First-principles data

Q: What does r2SCAN+D3 give for CaMn2O4 (Pbcm)?
A: The theoretical direct gap E_g^dir is 1.91 eV.

Task: estimate the hybrid DFT (HSE06) result for ZnScMo3O8 (#9).
Answer: theoretical direct gap E_g^dir 1.61 eV

Task: estimate the hybrid DFT (HSE06) result for BaSrAg2P2 (#164).
Answer: theoretical direct gap E_g^dir 1.08 eV and theoretical E_g^SOC 0.71 eV

Task: estimate the hybrid DFT (HSE06) result for SrGa2P2 (P21/c).
Answer: theoretical direct gap E_g^dir 1.93 eV and theoretical E_g^SOC 1.70 eV

Task: estimate the hybrid DFT (HSE06) result for CdIn2S4 (Fd-3m).
Answer: theoretical direct gap E_g^dir 2.34 eV and theoretical E_g^SOC 2.21 eV
As measured, CdIn2S4 (Fd-3m) has a smallest direct gap of 2.47 eV (300 K, photovoltaic effect) and a band gap of 2.21 eV (300 K, indirect, reflectivity).

Task: estimate the hybrid DFT (HSE06) result for Cd3Te2S (#156).
Answer: theoretical direct gap E_g^dir 0.98 eV and theoretical E_g^SOC 0.68 eV

Task: estimate the hybrid DFT (HSE06) result for LiCaBiCl6 (#163).
Answer: theoretical direct gap E_g^dir 5.06 eV, theoretical E_g^SOC 3.89 eV and theoretical smallest direct gap including spin–orbit coupling (SOC) 3.92 eV

Q: What does hybrid DFT (HSE06) give for RbTe2O6 (#12)?
A: The theoretical direct gap E_g^dir is 2.56 eV.

Task: estimate the hybrid DFT (HSE06) result for GaPSe4 (#112).
Answer: theoretical direct gap E_g^dir 2.47 eV and theoretical E_g^SOC 2.32 eV

Task: estimate the hybrid DFT (HSE06) result for CsKGa2Br8 (#148).
Answer: theoretical direct gap E_g^dir 4.94 eV, theoretical E_g^SOC 4.78 eV and theoretical smallest direct gap including spin–orbit coupling (SOC) 4.78 eV

Task: estimate the hybrid DFT (HSE06) result for KPuSn2Cl8 (#2).
Answer: theoretical direct gap E_g^dir 3.35 eV

Task: estimate the hybrid DFT (HSE06) result for CuScZrS4 (Imma).
Answer: theoretical direct gap E_g^dir 0.75 eV, theoretical E_g^SOC 0.75 eV and theoretical smallest direct gap including spin–orbit coupling (SOC) 0.75 eV

Q: What does DFT (r2SCAN) give for Ba2Cu(BO3)2 (#12)?
A: The theoretical direct gap E_g^dir is 1.79 eV.

Task: estimate the DFT (r2SCAN) result for Rb2KRuOF5 (#107).
Answer: theoretical direct gap E_g^dir 1.56 eV

Q: What does hybrid DFT (HSE06) give for rozenite (FeSO4·4H2O)?
A: The theoretical direct gap E_g^dir is 4.36 eV.

Task: estimate the hybrid DFT (HSE06) result for SrAl2O4 (P21) (on the r2SCAN structure).
Answer: theoretical direct gap E_g^dir 6.04 eV
Experimentally, SrAl2O4 (P21) has a band gap of 6.5 eV.